Laboratory data

According to lab measurements, HoP4HO12 (P21/c, 72 atoms per cell, 296 K, diffraction) has a conventional cell volume of 910.2 Å³.
According to lab measurements, MnCl2 (CdCl2 type, R-3m, hexagonal axes, Z = 3) has a conventional cell volume of 204.7 Å³.
In the laboratory, YCuS2 (Pnma, 16 atoms per cell, X-ray diffraction) shows a conventional cell volume of 336.9 Å³.
According to lab measurements, Mn2Sn (P63/mmc, 6 atoms per cell, diffraction) has a conventional cell volume of 91.38 Å³.